For neodymium, the atomic electron affinity is 9.4 kJ/mol. What is the atomic electron affinity of arsenic? It is 78 kJ/mol. Thorium's atomic electron affinity is 59 kJ/mol. Germanium's atomic electron affinity is 119 kJ/mol. The atomic electron affinity of xenon is not positive, as its atom forms no stable anion. Scandium's atomic electron affinity is 17 kJ/mol. Bromine's atomic electron affinity is 325 kJ/mol. The atomic electron affinity of neon is not positive, as its atom forms no stable anion. Tables give the atomic electron affinity of yttrium as 30 kJ/mol. The atomic electron affinity of iodine is 295 kJ/mol.